Simulation summary

r2SCAN predicts that Ti3CO2 (space group Fddd, #70) has a mean atomic volume of 9.9 Å³/atom.
r2SCAN+rVV10 predicts that RbDy2Ag3Te5 (space group Cmcm, #63) has a mean atomic volume of 30.0 Å³/atom. Measurements on it find a volume of 30.39 Å³/atom (293 K, diffraction).
HSE06 predicts that InGa4P5 (space group Imm2, #44) has a mean atomic volume of 21.4 Å³/atom.
HSEsol predicts that Cu4Ge2HI4Br (space group P-3m1) has a mean atomic volume of 26.0 Å³/atom.
r2SCAN gives Pb5SeTe4 (space group C2/m, #12) a mean atomic volume of 33.7 Å³/atom.
PBEsol predicts that CdZn3S2Se2 (space group Amm2, #38) has a mean atomic volume of 22.1 Å³/atom.
PBEsol+D3 predicts that Na2SrPbI6 (space group R3, #146) has a mean atomic volume of 38.7 Å³/atom.
r2SCAN predicts that Mg2Pd3Au (space group Cmmm, #65) has a mean atomic volume of 15.8 Å³/atom.
r2SCAN predicts that Fe6CoRh (space group Cmmm) has a mean atomic volume of 12.1 Å³/atom.
r2SCAN+rVV10 predicts that AcBrClF (space group R3m) has a mean atomic volume of 26.9 Å³/atom.
r2SCAN predicts that TaRe2C (space group I4/mmm, #139) has a mean atomic volume of 13.2 Å³/atom.
LDA+U predicts that TiO2 (space group P3_221, #154) has a mean atomic volume of 16.1 Å³/atom. As measured, TiO2 (P42/mnm) has a volume of 10.39 Å³/atom (diffraction).